Simulation summary

In experiments on PbHfO3 (perovskite, Pbam), the band gap is 3.4 eV (optical measurement). According to r2SCAN meta-GGA, orthorhombic lead hafnate in Ima2 has a theoretical energy gap of 3.33 eV.

At the HSE06 hybrid DFT level, cubic rubidium hexachloroplatinate in Fm-3m shows a theoretical energy gap of 3.16 eV.

According to r2SCAN meta-GGA, tetragonal Y2Au2Sn in P42/mnm has a theoretical energy gap of 0.00 eV.

Experiment gives GeO2 (P3121) a band gap of 6.6 eV (hexagonal, quartz type). According to HSE06 hybrid DFT, α-quartz germanium dioxide has a theoretical energy gap of 5.47 eV.

In experiments on unstrained SiO2 (quartz, P3121), the band gap is 9.0 eV (approximate). According to HSE06@PBE, alpha-quartz silica (+2.4% biaxial strain in the (0001) plane, other dimensions held) has a theoretical energy gap of 7.53 eV.

At the HSE06 hybrid DFT level, monoclinic Ga2ICl7 in C2 shows a theoretical energy gap of 3.06 eV.

According to an optimally tuned hybrid with spin-orbit coupling, orthorhombic KY2CuS4 in Cmcm has a theoretical energy gap of 2.57 eV.

According to r2SCAN meta-GGA, Mn2SbPb in P-6m2 has a theoretical energy gap of 0.00 eV.

According to r2SCAN meta-GGA, monoclinic lithium tetrafluoroaurate in C2/m has a theoretical energy gap of 2.53 eV.

According to HSE06+D3, tetragonal HgBeBr4 in P-42c has a theoretical energy gap of 3.16 eV.

According to HSE06@PBE, cristobalite-type boron arsenate has a theoretical energy gap of 6.50 eV.

According to r2SCAN meta-GGA, cubic Y3InN in Pm-3m has a theoretical energy gap of 0.00 eV.

According to HSE06 hybrid DFT, orthorhombic Na2NiAs2 in Cmcm has a theoretical energy gap of 0.68 eV.

According to r2SCAN meta-GGA, triclinic Rb4Fe10O17 in P1 has a theoretical energy gap of 1.00 eV.

According to HSE06 hybrid DFT, trigonal Rb2LiRhBr6 in P-3m1 has a theoretical energy gap of 2.83 eV.

According to DFT (PBE), tetragonal Hf5Nb2Te4 in I4mm has a theoretical energy gap of 0.00 eV.